Calculated properties

compound; symmetry; case; method; remark; result; observed
antiperovskite Ca3NBi; Pm-3m; -; PET-OMAD-S (machine-learned potential); without LO-TO splitting; highest zone-center phonon 312 cm-1; -
CoRhF6; R-3; -; r2SCAN; -; "density 4.86 g/cm³; energy above competing phases -12 meV/atom; cohesive energy 3.92 eV/atom"; -
TlTaO3; P4/nmm; -; r2SCAN; -; calculated band gap 1.24 eV; -
PdH; P63/mmc; -; r2SCAN+rVV10; -; "highest plasma frequency of any direction 7.16 eV; difference between the highest and the lowest plasma frequency 0.65 eV"; -
ordered Hf0.25Zr0.25Ti0.5Si; Pm; -; PET-OMAD-S (machine-learned potential); -; bulk modulus 143 GPa; -
full-Heusler Rh2TiSn; -; -; PBE; -; magnetic moment 0.00 μB/atom; -
Tl2Sb; P-62m; -; r2SCAN; -; "logarithmic mean energy of the phonons that couple in r2SCAN 4.2 meV; London penetration depth without defects in r2SCAN 98 nm; coherence length without defects in r2SCAN 129 nm; spread of the superconducting gap over the Fermi surface in r2SCAN 44 %; product of λ and the phonons' mean square energy in r2SCAN 31 meV²"; -
TaVFe2Sb2; P-4m2; -; r2SCAN; -; magnetic moment 0.00 μB/atom; -
CsBrF6; R-3; uniaxial strain ∥ [0001]: -1.5%; PBEsol; -; "lowest optical phonon at the zone centre (negative if imaginary) 38.80 cm⁻¹; mean electronic relative permittivity 2.410; long-wavelength refractive index (mean over directions) 1.552; birefringence (extraordinary less ordinary index) 0.027"; -
xenotime YPO4; I41/amd; -; PBEsol; -; volume 11.9 Å³/atom; volume = 11.87 Å³/atom (diffraction)
GdZn3; Pnma; -; PBE; -; "density 7.76 g/cm³; energy above competing phases -4 meV/atom; cohesive energy 2.11 eV/atom; states at Fermi level 0.57 per eV per atom"; -
orthorhombic GeS2; Fdd2; -; DD-r2SCANH with spin-orbit coupling; -; excess of the least direct gap over the band gap by DD-r2SCANH 0.07 eV; -